Computed values

Ga2TeS2 (Cc) by r2SCAN+rVV10 => Pugh ratio (K/G) 1.63, longitudinal speed of sound 3.72 km s⁻¹, shear-wave speed c_s 2.16 km s⁻¹, mean acoustic wave velocity 2.40 km s⁻¹, Debye temperature (Θ_D) 243 K, minimum lattice contribution to the thermal conductivity 0.52 W m-1 K-1
hexagonal WSe2 (No. 187) by r2SCAN+rVV10 => Pugh ratio (K/G) 1.63, longitudinal speed of sound 3.17 km s⁻¹, shear-wave speed c_s 1.84 km s⁻¹, mean acoustic wave velocity 2.04 km s⁻¹, Debye temperature (Θ_D) 221 K, minimum lattice contribution to the thermal conductivity 0.50 W m-1 K-1 [expt.: WSe2 (P63/mmc): Debye temperature 235 K (polycrystal, calorimetric, relaxation calorimetry)]
tetragonal Li4TcH5 (No. 87) by r2SCAN meta-GGA => Pugh ratio (K/G) 1.42, longitudinal speed of sound 6.19 km s⁻¹, shear-wave speed c_s 3.73 km s⁻¹, mean acoustic wave velocity 4.13 km s⁻¹, Debye temperature (Θ_D) 613 K, minimum lattice contribution to the thermal conductivity 1.9 W m-1 K-1
monoclinic Na2CS3 (No. 15) by r2SCAN meta-GGA => Pugh ratio (K/G) 2.66, longitudinal speed of sound 3.66 km s⁻¹, shear-wave speed c_s 1.83 km s⁻¹, mean acoustic wave velocity 2.06 km s⁻¹, Debye temperature (Θ_D) 220 K, minimum lattice contribution to the thermal conductivity 0.53 W m-1 K-1
monoclinic Ca3Ag2Zn4 (No. 12) by r2SCAN meta-GGA (remark: metallic, and in good metals electrons carry most of the heat) => Pugh ratio (K/G) 2.62, longitudinal speed of sound 3.75 km s⁻¹, shear-wave speed c_s 1.89 km s⁻¹, mean acoustic wave velocity 2.12 km s⁻¹, Debye temperature (Θ_D) 224 K, minimum lattice contribution to the thermal conductivity 0.53 W m-1 K-1
LiCd2GaSe4 (I-4) by r2SCAN+rVV10 => Pugh ratio (K/G) 2.75, longitudinal speed of sound 3.73 km s⁻¹, shear-wave speed c_s 1.85 km s⁻¹, mean acoustic wave velocity 2.07 km s⁻¹, Debye temperature (Θ_D) 210 K, minimum lattice contribution to the thermal conductivity 0.48 W m-1 K-1
Hf3ZrO8 (P1) by r2SCAN meta-GGA => Pugh ratio (K/G) 1.89, longitudinal speed of sound 6.31 km s⁻¹, shear-wave speed c_s 3.52 km s⁻¹, mean acoustic wave velocity 3.92 km s⁻¹, Debye temperature (Θ_D) 521 K, minimum lattice contribution to the thermal conductivity 1.5 W m-1 K-1
VCrRuSi (F-43m) by r2SCAN meta-GGA (remark: metallic, and in good metals electrons carry most of the heat) => Pugh ratio (K/G) 2.00, longitudinal speed of sound 7.10 km s⁻¹, shear-wave speed c_s 3.89 km s⁻¹, mean acoustic wave velocity 4.34 km s⁻¹, Debye temperature (Θ_D) 556 K, minimum lattice contribution to the thermal conductivity 1.5 W m-1 K-1
trigonal EuCd2As2 (No. 164) by r2SCAN+rVV10 => Pugh ratio (K/G) 1.75, longitudinal speed of sound 3.77 km s⁻¹, shear-wave speed c_s 2.14 km s⁻¹, mean acoustic wave velocity 2.38 km s⁻¹, Debye temperature (Θ_D) 244 K, minimum lattice contribution to the thermal conductivity 0.53 W m-1 K-1
monoclinic Pd2Te2Se (No. 11) by r2SCAN meta-GGA (remark: metallic, and in good metals electrons carry most of the heat) => Pugh ratio (K/G) 3.41, longitudinal speed of sound 3.43 km s⁻¹, shear-wave speed c_s 1.58 km s⁻¹, mean acoustic wave velocity 1.78 km s⁻¹, Debye temperature (Θ_D) 186 K, minimum lattice contribution to the thermal conductivity 0.45 W m-1 K-1
NbPd3In2 (P4/mmm) by r2SCAN meta-GGA (remark: metallic, and in good metals electrons carry most of the heat) => Pugh ratio (K/G) 3.18, longitudinal speed of sound 4.58 km s⁻¹, shear-wave speed c_s 2.15 km s⁻¹, mean acoustic wave velocity 2.42 km s⁻¹, Debye temperature (Θ_D) 281 K, minimum lattice contribution to the thermal conductivity 0.75 W m-1 K-1
hexagonal MgAl11 (No. 191) by r2SCAN meta-GGA (remark: metallic, and in good metals electrons carry most of the heat) => Pugh ratio (K/G) 3.02, longitudinal speed of sound 6.58 km s⁻¹, shear-wave speed c_s 3.15 km s⁻¹, mean acoustic wave velocity 3.55 km s⁻¹, Debye temperature (Θ_D) 412 K, minimum lattice contribution to the thermal conductivity 1.1 W m-1 K-1
tetragonal Ti2AuZn2 (No. 127) by r2SCAN meta-GGA (remark: metallic, and in good metals electrons carry most of the heat) => Pugh ratio (K/G) 1.80, longitudinal speed of sound 4.95 km s⁻¹, shear-wave speed c_s 2.79 km s⁻¹, mean acoustic wave velocity 3.11 km s⁻¹, Debye temperature (Θ_D) 369 K, minimum lattice contribution to the thermal conductivity 0.93 W m-1 K-1
tetragonal La2Sc2Pt2O (No. 139) by r2SCAN meta-GGA (remark: metallic, and in good metals electrons carry most of the heat) => Pugh ratio (K/G) 3.72, longitudinal speed of sound 3.95 km s⁻¹, shear-wave speed c_s 1.76 km s⁻¹, mean acoustic wave velocity 1.98 km s⁻¹, Debye temperature (Θ_D) 215 K, minimum lattice contribution to the thermal conductivity 0.55 W m-1 K-1
tetragonal Ce2Mg17Ru4 (No. 121) by r2SCAN meta-GGA (remark: metallic, and in good metals electrons carry most of the heat) => Pugh ratio (K/G) 1.62, longitudinal speed of sound 5.23 km s⁻¹, shear-wave speed c_s 3.04 km s⁻¹, mean acoustic wave velocity 3.37 km s⁻¹, Debye temperature (Θ_D) 363 K, minimum lattice contribution to the thermal conductivity 0.82 W m-1 K-1
monoclinic Na2In2B2P4O16(OH)2 (No. 14) by r2SCAN meta-GGA => Pugh ratio (K/G) 1.78, longitudinal speed of sound 5.81 km s⁻¹, shear-wave speed c_s 3.29 km s⁻¹, mean acoustic wave velocity 3.66 km s⁻¹, Debye temperature (Θ_D) 488 K, minimum lattice contribution to the thermal conductivity 1.4 W m-1 K-1
orthorhombic Ni2PdAs (No. 63) by r2SCAN meta-GGA (remark: metallic, and in good metals electrons carry most of the heat) => Pugh ratio (K/G) 3.89, longitudinal speed of sound 4.99 km s⁻¹, shear-wave speed c_s 2.19 km s⁻¹, mean acoustic wave velocity 2.47 km s⁻¹, Debye temperature (Θ_D) 313 K, minimum lattice contribution to the thermal conductivity 0.95 W m-1 K-1
rhombohedral Ba2AuZn (No. 160) by r2SCAN+rVV10 (remark: metallic, and in good metals electrons carry most of the heat) => Pugh ratio (K/G) 3.26, longitudinal speed of sound 2.09 km s⁻¹, shear-wave speed c_s 0.97 km s⁻¹, mean acoustic wave velocity 1.10 km s⁻¹, Debye temperature (Θ_D) 96 K, minimum lattice contribution to the thermal conductivity 0.20 W m-1 K-1
rhombohedral La3Cu7Zn2 (No. 166) by r2SCAN meta-GGA (remark: metallic, and in good metals electrons carry most of the heat) => Pugh ratio (K/G) 2.85, longitudinal speed of sound 3.91 km s⁻¹, shear-wave speed c_s 1.91 km s⁻¹, mean acoustic wave velocity 2.15 km s⁻¹, Debye temperature (Θ_D) 247 K, minimum lattice contribution to the thermal conductivity 0.64 W m-1 K-1
monoclinic Ca7TaSi2N9 (No. 11) by r2SCAN meta-GGA => Pugh ratio (K/G) 1.62, longitudinal speed of sound 7.04 km s⁻¹, shear-wave speed c_s 4.10 km s⁻¹, mean acoustic wave velocity 4.54 km s⁻¹, Debye temperature (Θ_D) 561 K, minimum lattice contribution to the thermal conductivity 1.5 W m-1 K-1
LaHfSbO6 (P312) by r2SCAN meta-GGA => Pugh ratio (K/G) 2.44, longitudinal speed of sound 5.61 km s⁻¹, shear-wave speed c_s 2.89 km s⁻¹, mean acoustic wave velocity 3.24 km s⁻¹, Debye temperature (Θ_D) 396 K, minimum lattice contribution to the thermal conductivity 1.1 W m-1 K-1
cubic Mg3Pt2Al (No. 227) by r2SCAN meta-GGA (remark: metallic, and in good metals electrons carry most of the heat) => Pugh ratio (K/G) 2.00, longitudinal speed of sound 4.79 km s⁻¹, shear-wave speed c_s 2.63 km s⁻¹, mean acoustic wave velocity 2.93 km s⁻¹, Debye temperature (Θ_D) 338 K, minimum lattice contribution to the thermal conductivity 0.84 W m-1 K-1
triclinic C11H11N3O4 (No. 2) by r2SCAN+rVV10 => Pugh ratio (K/G) 2.05, longitudinal speed of sound 4.21 km s⁻¹, shear-wave speed c_s 2.29 km s⁻¹, mean acoustic wave velocity 2.55 km s⁻¹, Debye temperature (Θ_D) 371 K, minimum lattice contribution to the thermal conductivity 1.2 W m-1 K-1
orthorhombic ZnSbF7 (No. 74) by r2SCAN meta-GGA => Pugh ratio (K/G) 1.41, longitudinal speed of sound 3.02 km s⁻¹, shear-wave speed c_s 1.82 km s⁻¹, mean acoustic wave velocity 2.01 km s⁻¹, Debye temperature (Θ_D) 239 K, minimum lattice contribution to the thermal conductivity 0.59 W m-1 K-1